Ca<sub>4</sub>MgSi<sub>2</sub>N<sub>6</sub> (space group Fddd, no. 70) / DD-r²SCANH / computed band gap: 4.44 eV
cubic antiperovskite K<sub>3</sub>AuO / HSE / computed band gap: 1.45 eV
Cs4Au3PH2 (space group Amm2) / HSE / computed band gap: 1.44 eV
CsAgHgSe2 (space group Cmme) / DD-r²SCANH with spin-orbit coupling / computed band gap: 1.61 eV
MAX-phase Ti<sub>2</sub>CGe, at 6 GPa / vdW-DF-cx / computed band gap: 0.00 eV [expt.: Ti2CGe (P63/mmc) at ambient pressure: band gap = 0 eV (a metal, no gap)]
Cu2ZnSc2S5 (space group R3m) / r²SCAN / computed band gap: 0.98 eV
BeReN<sub>2</sub> (space group P6<sub>3</sub>/mmc, no. 194) / GGA-PBEsol / computed band gap: 0.00 eV
WO<sub>2</sub>Br<sub>2</sub> (space group Fmm2, no. 42) / HSE / computed band gap: 2.49 eV
Hg<sub>4</sub>Te<sub>3</sub>Se (space group P-43m, no. 215) / PBE0 / computed band gap: 0.00 eV
Ca2PtH5 (space group Cmmm) / r²SCAN / computed band gap: 0.12 eV
ternary skutterudite Co<sub>2</sub>Ge<sub>3</sub>Te<sub>3</sub> / HSE / computed band gap: 1.10 eV [expt.: band gap = 0.77 eV (n-type)]
AlSb, strained +1.8% in shear between [001] and [110] / GGA-PBEsol / computed band gap: 1.05 eV [expt.: unstrained AlSb (zincblende, F-43m): band gap = 1.6 eV (0 K)]
NaIn3 (space group Pm-3m) / GGA-PBE / computed band gap: 0.00 eV
LiNbO3-type ZnTiO<sub>3</sub> (space group R3c, no. 161) / r²SCANh / computed band gap: 4.24 eV [expt.: ZnTiO3 (R-3): band gap = 3.1 eV]
BaAu<sub>5</sub> (space group P6/mmm, no. 191) / r²SCAN / computed band gap: 0.00 eV [expt.: band gap = 0 eV (a metal, no gap)]
RbNaTe3 (space group Cmc21) / HSE / computed band gap: 1.40 eV
CaPb<sub>3</sub>S<sub>4</sub> (space group Pm-3m, no. 221) / HSE06@PBE / computed band gap: 0.56 eV
rock-salt BaS (space group Fm-3m) / GW (G₀W₀@PBE) / computed band gap: 3.50 eV [expt.: band gap = 4.0 eV]
Cd<sub>4</sub>SeTe<sub>3</sub> (space group I-42m, no. 121) / GGA-PBEsol / computed band gap: 0.58 eV
LiAu2TaS4 (space group P2/m) / HSE06+D3 / computed band gap: 0.00 eV
Zr<sub>2</sub>PCl<sub>2</sub> (space group P-3m1, no. 164) / r²SCAN+rVV10 / computed band gap: 0.00 eV
CaAlSiH (space group P3m1, no. 156) / r²SCANh / computed band gap: 1.04 eV
rocksalt TiC / GGA-PBEsol / computed band gap: 0.00 eV
cooperite (PtS) / HSE06@PBE / computed band gap: 1.54 eV [expt.: band gap = 0.64 eV (tetragonal, B17, polycrystal, thermal gap, p-type)]
Li<sub>2</sub>CO<sub>3</sub> (space group Cc, no. 9) / HSE / computed band gap: 6.88 eV [expt.: Li2CO3 (C2/c): optical gap = 7.5 eV (roughly, between 7.1 and 7.6 eV by the onset's assumed shape, at 295 K, by reflection electron energy loss spectroscopy)]
AlBN<sub>2</sub> (space group P3m1, no. 156), uniaxially strained by -2.25% along [1-100], zero transverse strain / HSE06@PBE / computed band gap: 5.38 eV
Rb<sub>2</sub>Se<sub>2</sub>S (space group Cmc2<sub>1</sub>, no. 36) / r²SCAN+rVV10 / computed band gap: 1.15 eV
GaAs / LDA (remark: doubtful: the gap is so narrow that the bands may be crossed or inverted) / computed band gap: 0.14 eV [expt.: band gap = 1.42 eV (sphalerite, 298 K)]
Cs<sub>2</sub>NbO<sub>3</sub>F (space group Amm2, no. 38) / r²SCAN+rVV10 / computed band gap: 2.85 eV
TaBe2 (space group P6/mmm) / r²SCAN / computed band gap: 0.00 eV
NaLiMg<sub>2</sub>H<sub>6</sub> (space group R3, no. 146) / GGA-PBEsol / computed band gap: 3.68 eV
As<sub>2</sub>FeGaO<sub>6</sub> (space group R3, no. 146), using the Sb<sub>2</sub>FeGaO<sub>6</sub> cell parameters / revPBE / computed band gap: 0.66 eV